At the PBE0 level, lithium tetrafluoroborate (LiBF4) (I-4) shows a volume of 16.0 Å³/atom. Measurements on LiBF4 (P3121) find a volume of 12.67 Å³/atom (200 K, diffraction).
At the PBEsol level, wurtzite zinc selenide shows a volume of 22.3 Å³/atom. As measured, it has a volume of 22.39 Å³/atom (diffraction).
At the PBE+D4 level, A7 antimony (-2.25% biaxial strain in the (10-10) plane) shows a volume of 28.9 Å³/atom. When unstrained Sb (R-3m) is measured, the volume is 29.96 Å³/atom (4 K, diffraction).
According to r2SCAN, RbLiMgI4 (rubidium lithium magnesium iodide) (I222) has a volume of 42.5 Å³/atom.
According to PBE+U, CrVF5 (chromium vanadium fluoride) (C2/c) has a volume of 14.2 Å³/atom.
According to r2SCAN, FeIr3 intermetallic (Pm-3m) has a volume of 13.8 Å³/atom.
According to SevenNet-l3i5 (machine-learned potential), AlGaN2 (R-3m) has a volume of 9.1 Å³/atom.
At the r2SCAN level, SrCu2As4 (Fddd) shows a volume of 21.6 Å³/atom.
At the PBE level, antifluorite sodium selenide (Fm-3m) shows a volume of 26.7 Å³/atom. Experimentally, it has a volume of 26.31 Å³/atom (diffraction).
At the PBEsol level, niobium phosphide (NbP) (I4_1md) shows a volume of 15.5 Å³/atom.
At the r2SCAN level, Sc7Zr8Al5 (P4/m) shows a volume of 21.1 Å³/atom.
According to r2SCAN+rVV10, SeBr2Cl2 (P2/c) has a volume of 28.9 Å³/atom.
According to r2SCAN+rVV10, Hg2As3Br (C2/c) has a volume of 25.4 Å³/atom.
According to WC, ordered Ga0.5Al0.5P (P-4m2) has a volume of 20.6 Å³/atom.
At the PET-OMAD-S (machine-learned potential) level, calcite-type cadmium carbonate (+0.75% uniaxial strain along [0001]) shows a volume of 11.5 Å³/atom. In the lab, unstrained CdCO3 (R-3c) shows a volume of 11.39 Å³/atom (diffraction).
According to r2SCAN, YMgGe (P63/mmc) has a volume of 21.6 Å³/atom.
At the HSE06+D3 level, rutile platinum dioxide shows a volume of 10.5 Å³/atom.
According to r2SCAN, BeZnGe2O6 (C222) has a volume of 13.8 Å³/atom.
At the PET-OMAD-S (machine-learned potential) level, AlB2-type hafnium diboride (-0.8% uniaxial strain along [0001]) shows a volume of 9.7 Å³/atom. As measured, unstrained HfB2 (P6/mmm) has a volume of 9.90 Å³/atom (diffraction).
According to r2SCAN, BaCa6 (I4/mmm) has a volume of 46.4 Å³/atom.
According to r2SCAN, PmPd6Bi intermetallic (Fm-3m) has a volume of 17.5 Å³/atom.
According to PBE, NiAs-type magnesium selenide has a volume of 20.9 Å³/atom.
At the LDA level, Heusler InPd2Sc shows a volume of 16.5 Å³/atom.
At the r2SCAN level, PbVO4 (lead vanadium oxide) (I4_1/amd) shows a volume of 14.0 Å³/atom.